Simulation summary

Q: What does HSE give for Nb₂V₄N₃ (C2) (remark: without LO-TO splitting)?
A: The top optical phonon is 739 cm⁻¹.

Q: What does r2SCAN+rVV10 give for TlBiPo2 (R-3m) (remark: without LO-TO splitting)?
A: The top optical phonon is 98 cm⁻¹.

Task: estimate the rVV10 result for Ti2SnSSe5 (P3m1) (remark: without LO-TO splitting).
Answer: top optical phonon 296 cm⁻¹

Q: What does EAM (force field) give for Co₅PtAl₆ (Cmmm) (remark: without LO-TO splitting)?
A: The top optical phonon is 333 cm⁻¹.

Task: estimate the r²SCAN result for KTaO3 (Pm-3m) (+2% uniaxial strain along [111], other dimensions held) (remark: without LO-TO splitting).
Answer: top optical phonon 519 cm⁻¹
Measurements on unstrained KTaO3 (Pm-3m) find a highest zone-centre phonon of 546 cm⁻¹ (single crystal, 300 K, hyper-Raman scattering).

Task: estimate the SOGGA result for Sc₂FeRuIn₂ (Amm2) (uniaxial [100] strain of +1.2%) (remark: without LO-TO splitting).
Answer: top optical phonon 284 cm⁻¹

Task: estimate the PET-OMAD-S (machine-learned potential) result for La₂Pd₂PBiO₂ (P4mm) (remark: doubtful: it relaxed to a cell whose proportions differ from the given one's by over 8%; without LO-TO splitting).
Answer: top optical phonon 329 cm⁻¹

Task: estimate the SG4 result for α-VIr (Cmmm) (-1% uniaxial strain along [100]) (remark: without LO-TO splitting).
Answer: top optical phonon 348 cm⁻¹